Simulation summary

According to r²SCAN, hcp Ir (space group P63/mmc) has an average linear CTE at 300 K of 6.907 ppm/K, a thermodynamic Grüneisen parameter γ_th at 300 K of 2.711, a C_p at 300 K of 25.26 J/(mol K) and a standard entropy at 298.15 K of 37.66 J/(mol K). When Ir (Fm-3m) is measured, the linear thermal expansion coefficient is 6.5 10⁻⁶/K (273 to 373 K), the heat capacity is 24.9 J/(mol K) (300 K) and the standard entropy is 35.5 J/(mol K) (298.15 K, evaluated compilation). When Ir (close-packed, Fm-3m) is measured, the Grüneisen parameter is 2.4.

At the r²SCAN level, tetragonal Ca1 Mo1 O4 (space group No. 141) shows an average linear CTE at 300 K of 7.239 ppm/K, a thermodynamic Grüneisen parameter γ_th at 300 K of 0.826, a C_p at 300 K of 114.24 J/(mol K) and a standard entropy at 298.15 K of 132.30 J/(mol K). In experiments on Ca1 Mo1 O4 (I41/a), the Grüneisen parameter is 0.884 (293 K, Hill average from single-crystal elastic constants), the heat capacity is 114.3 J/(mol K) (298.15 K, low-temperature calorimetry) and the standard entropy is 29.3 cal/(mol K) (298 K). In experiments on Ca1 Mo1 O4 (scheelite, I41/a), the linear thermal expansion coefficient is 15.9 10⁻⁶/K (polycrystal, 298 to 1123 K, dilatometry).

According to GGA-PBEsol, trigonal C1 Si3 (space group No. 157) has an average linear CTE at 300 K of 2.497 ppm/K, a thermodynamic Grüneisen parameter γ_th at 300 K of 0.518, a C_p at 300 K of 70.04 J/(mol K) and a standard entropy at 298.15 K of 58.52 J/(mol K).

According to GGA-PBEsol, NaCl-type SnAs (at 4 GPa) has an average linear CTE at 300 K of 11.74 ppm/K, a thermodynamic Grüneisen parameter γ_th at 300 K of 1.787, a C_p at 300 K of 49.74 J/(mol K) and a standard entropy at 298.15 K of 80.62 J/(mol K).

At the r²SCAN level, monoclinic Ga1 In3 N4 (space group No. 8) shows an average linear CTE at 300 K of 3.742 ppm/K, a thermodynamic Grüneisen parameter γ_th at 300 K of 0.768, a C_p at 300 K of 153.20 J/(mol K) and a standard entropy at 298.15 K of 168.96 J/(mol K).

According to GGA-PBEsol, CuGaTeSe (space group Cc) has an average linear CTE at 300 K of 7.896 ppm/K, a thermodynamic Grüneisen parameter γ_th at 300 K of 0.904, a C_p at 300 K of 95.80 J/(mol K) and a standard entropy at 298.15 K of 153.32 J/(mol K).

At the r²SCAN level, tetragonal Ga1 P1 (space group No. 136) shows an average linear CTE at 300 K of 4.643 ppm/K, a thermodynamic Grüneisen parameter γ_th at 300 K of 0.658, a C_p at 300 K of 43.78 J/(mol K) and a standard entropy at 298.15 K of 52.40 J/(mol K). Measurements on Ga1 P1 (F-43m) find a Grüneisen parameter of 0.76 (high-temperature value, thermal expansion). Measurements on Ga1 P1 (cubic, F-43m) find a heat capacity of 43.8 J/(mol K) and a standard entropy of 52.3 J/(mol K) (298 K). Measurements on Ga1 P1 (zincblende, F-43m) find a linear thermal expansion coefficient of 5.3 10⁻⁶/K (300 K).

According to GGA-PBEsol, defect chalcopyrite ZnGa₂Te₄ has an average linear CTE at 300 K of 8.799 ppm/K, a thermodynamic Grüneisen parameter γ_th at 300 K of 0.679, a C_p at 300 K of 169.19 J/(mol K) and a standard entropy at 298.15 K of 294.98 J/(mol K). Experiment gives ZnGa2Te4 (phase not stated) a heat capacity of 174.8 J/(mol K) (300 K, smoothed values).

According to PET-OMAD-S (machine-learned potential), tetragonal zircon BiVO4 (space group I41/amd) has an average linear CTE at 300 K of 8.391 ppm/K, an α_⊥c(300 K) of 6.230 ppm/K, an α_c at 300 K of 12.71 ppm/K, a thermodynamic Grüneisen parameter γ_th at 300 K of 1.256, a C_p at 300 K of 118.14 J/(mol K) and a standard entropy at 298.15 K of 145.92 J/(mol K). In experiments on BiVO4 (monoclinic, C2/c), the linear thermal expansion coefficient is 4.664 10⁻⁶/K (ceramic, 298 to 508 K, dilatometry).

At the GGA-PBEsol level, B2 MgTl (space group No. 221) shows an average linear CTE at 300 K of 28.51 ppm/K, a thermodynamic Grüneisen parameter γ_th at 300 K of 1.962, a C_p at 300 K of 51.72 J/(mol K) and a standard entropy at 298.15 K of 97.32 J/(mol K).

According to GGA-PBEsol, cubic Ba2 O6 Sn1 Zr1 (space group No. 225) has an average linear CTE at 300 K of 7.363 ppm/K, a thermodynamic Grüneisen parameter γ_th at 300 K of 1.472, a C_p at 300 K of 208.8 J/(mol K) and a standard entropy at 298.15 K of 245.5 J/(mol K).

According to PET-OMAD-S (machine-learned potential), orthorhombic Bi1 Li3 (space group No. 71) has an average linear CTE at 300 K of 38.63 ppm/K, a thermodynamic Grüneisen parameter γ_th at 300 K of 1.591, a C_p at 300 K of 94.40 J/(mol K) and a standard entropy at 298.15 K of 123.56 J/(mol K).

According to GGA-PBEsol, Cu3Au-type Ni₃Sn has an average linear CTE at 300 K of 11.69 ppm/K, a thermodynamic Grüneisen parameter γ_th at 300 K of 2.095, a C_p at 300 K of 97.04 J/(mol K) and a standard entropy at 298.15 K of 124.28 J/(mol K). When Ni3Sn (P63/mmc) is measured, the heat capacity is 23.821 cal/(mol K) (298 K). When Ni3Sn (β') is measured, the standard entropy is 131.4 J/(mol K) (298 K).

According to PET-OMAD-S (machine-learned potential), AlInV2O8 (space group C2/m) has an average linear CTE at 300 K of 6.497 ppm/K, a thermodynamic Grüneisen parameter γ_th at 300 K of 0.700, a C_p at 300 K of 216.0 J/(mol K) and a standard entropy at 298.15 K of 205.8 J/(mol K).

According to PET-OMAD-S (machine-learned potential), tetragonal Fe1 Ru1 Si2 (space group No. 123) has an average linear CTE at 300 K of 9.684 ppm/K, a thermodynamic Grüneisen parameter γ_th at 300 K of 2.223, a C_p at 300 K of 89.00 J/(mol K) and a standard entropy at 298.15 K of 92.56 J/(mol K).

At the GGA-PBEsol level, cubic Si1 Zr1 (space group No. 225) shows an average linear CTE at 300 K of 6.875 ppm/K, a thermodynamic Grüneisen parameter γ_th at 300 K of 1.298, a C_p at 300 K of 44.62 J/(mol K) and a standard entropy at 298.15 K of 50.14 J/(mol K). When Si1 Zr1 (phase not stated) is measured, the linear thermal expansion coefficient is 8.3 10⁻⁶/K.